DFT results

DFT (r2SCAN) run on cubic Y6Pt13Ga4 [Im-3m] finished: avg. on-site spring constant k of Y = 101 N/m, avg. on-site spring constant k of Pt = 152 N/m, avg. on-site spring constant k of Ga = 138 N/m
DFT (r2SCAN) run on tetragonal La2Rh4GaGe3 [P-4m2] finished: ρλ figure of merit along the worst transport axis = 43.8 ×10⁻¹⁶ Ω m²
DFT (r2SCAN) run on TiMnH [Pmma] finished: maximum on-site magnetic moment = 2.28 μB, volume magnetization μ_0M = 0.50 T, unsigned degree of spin polarisation at E_F = 35 %, FM stabilisation energy against the most favourable competing order = -67 meV per magnetic atom
DFT (r2SCAN) run on tetragonal V8Sn [I4/mmm] finished: bandgap calculated with spin–orbit coupling (SOC) = 0.00 eV
PET-OMAD-S (machine-learned potential) run on cubic TiCuRhGa [F-43m] finished: lowest optical-branch frequency at the BZ center (negative for an imaginary mode) = 109.1 cm⁻¹
DFT (r2SCAN) run on tetragonal La2MgSnN [P4/mmm] finished: wavelength of the reflectance dip = 500 nm, reflectance at the dip minimum = 42 %
r²SCAN+rVV10 run on monoclinic HgGeSe [P21/m] finished: bulk modulus K = 29 GPa
DFT (r2SCAN) run on tetragonal CaAgCu2F8 [I-4] finished: band gap pressure coefficient = 25.7 meV/GPa, theoretical volume deformation potential of the band gap a_V = -1.38 eV, theoretical derivative of the smallest direct gap with respect to ln V = -1.38 eV, d ln M/d ln V = 0.11, inverse volume compressibility = 53.5 GPa
r²SCAN+rVV10 run on monoclinic Na2PuZr2Te6 [C2/m] finished: shortest Zr–Te distance = 2.93 Å, shortest Pu–Te distance = 3.11 Å, shortest Na–Te distance = 3.15 Å
DFT (r2SCAN) run on tetragonal La2Pt4GeP3 [P-4m2] finished: enthalpy of formation = -1.09 eV/atom
r²SCAN+U run on monoclinic BaAg2CuF6 [P21/c] finished: shortest Cu–F distance = 1.90 Å, shortest Ag–F distance = 2.35 Å, shortest Ba–F distance = 2.56 Å
r²SCAN+rVV10 with HSE06 band edges run on P-4m2 AlGaAs2(001) [zincblende (100)] on Fm-3m YN(100) finished: ΔE_v (AlGaAs2 relative to YN) = 0.915 eV, ΔE_c (AlGaAs2 relative to YN) = 1.60 eV
DFT (r2SCAN) run on cubic Ag [Fm-3m] finished: α_V/3 at room temperature = 20.0 ppm/°C, coefficient of thermal expansion at room temperature in the full quasiharmonic approximation = 24.0 ppm/°C, mode-averaged Grüneisen parameter ⟨γ⟩ at room temperature = 2.59, thermal pressure coefficient γ_V at room temperature = 6.1 MPa/K, ΔV_ZP/V_static = 0.48 % of volume, average atomic volume at room temperature = 17.63 Å³/atom; vs lab value: linear thermal expansion coefficient 19.2 10⁻⁶/K (fcc, 273 to 373 K), Grüneisen parameter 2.4 (close-packed), volume 17.05 Å³/atom (293 K, diffraction)
r²SCAN+rVV10 run on orthorhombic FrLuO2 [Pbca] finished: net magnetic moment μ = 0.00 μB/atom
r²SCAN with HSE06 band edges run on Tb3WO6(BO3) [P63], N on O's site, site 6c at 0.13 0.62 0.22 finished: emission linewidth at room temperature for electron capture by the 0 charge state = 0.71 eV
the study of doping limits (r²SCAN+rVV10, against HSE06's band edges) run on tetragonal ordered Mg0.5Cd0.5Te [P-4m2] finished: n-type dopability limit below the conduction-band minimum (CBM) = 0.04 eV, p-type pinning energy relative to the VBM = 0.12 eV, higher of the two doping limits, each measured into the gap from its band edge = 0.12 eV